We ran r2SCAN meta-GGA on EuGdAl3O7 [P2_1] and found that its average volume per atom is 13.0 A^3/atom.
We ran DFT-LDA on TaPt2 [Immm] and found that its average volume per atom is 15.4 A^3/atom. In experiments on TaPt2 (Cmcm), the volume is 15.90 Å³/atom (diffraction).
When HfAlC [P3] is calculated with DFT (PBEsol), the average volume per atom is 13.8 A^3/atom.
We ran r2SCAN meta-GGA on HfPd8Zn2 [C2/m] and found that its average volume per atom is 15.0 A^3/atom.
When CoIr2Ge4 [C2/m] is calculated with r2SCAN meta-GGA, the average volume per atom is 16.3 A^3/atom.
When Zn2InNO2 [Cmc2_1] is calculated with PBE0, the average volume per atom is 13.1 A^3/atom.
We ran r2SCAN+rVV10 on Sn4P2S [R-3m] and found that its average volume per atom is 23.6 A^3/atom.
We ran DFT (PBEsol) on russellite bismuth tungstate and found that its average volume per atom is 13.6 A^3/atom. In the lab, it shows a volume of 13.53 Å³/atom (296 K, diffraction).
When Sr2O(CN2) [Pnma] is calculated with r2SCAN meta-GGA, the average volume per atom is 17.0 A^3/atom.
We ran r2SCAN+rVV10 on C16H14N2O4S [P-1] and found that its average volume per atom is 9.7 A^3/atom.
When copper metavanadate (CuV2O6) [P-1] ([001] axis strained uniaxially by +1%) is calculated with r2SCAN meta-GGA, the average volume per atom is 12.4 A^3/atom.
When CuZn6AlTe2S6 [Cm] is calculated with r2SCAN meta-GGA, the average volume per atom is 21.3 A^3/atom.
When In3GaBSb5 [R3m] ([0001] axis strained uniaxially by -1%) is calculated with PET-MAD-S 1.6 (machine-learned potential), the average volume per atom is 30.2 A^3/atom.
When CaLa3Pt2Si2 [Cm] is calculated with DFT (PBEsol), the average volume per atom is 24.5 A^3/atom.
When Li(H2SO4)3(HSO4) [P1] is calculated with r2SCAN+rVV10, the average volume per atom is 10.0 A^3/atom.
We ran r2SCAN meta-GGA on magnesium polonide (MgPo) [Fm-3m] and found that its average volume per atom is 28.9 A^3/atom.